* Li8Pb5 (I4/mmm, no. 139): r²SCAN, from the Fermi surface mean plasma frequency 6.50 eV
* NaBeSb (P63/mmc, no. 194): a fit to the RPA's screening (on r²SCAN's bands) inverse range of the screening 1.10 Å⁻¹
* AlSb (F-43m): PET-OMAD-S (machine-learned potential) shear modulus (Hill average) 29.35 GPa, Young's modulus (Hill average) 73.01 GPa, elastic constant C11 74.40 GPa, elastic constant C12 34.00 GPa, elastic constant C44 37.71 GPa, highest zone-centre vibration of the computed cell 339.9 cm⁻¹ [experiment: shear modulus 31.9 GPa, Young's modulus 83 GPa (polycrystal, 298 K), C11 89.4 GPa (cubic ZnS structure), C12 44.27 GPa (single crystal, 300 K), C44 40.76 GPa (zinc blende, 300 K)]
* GaAlO3 (Cm, no. 8): PBEsol+D3(BJ) (remark: doubtful: it includes the strain energy of another functional's geometry) energy of formation -2.48 eV per atom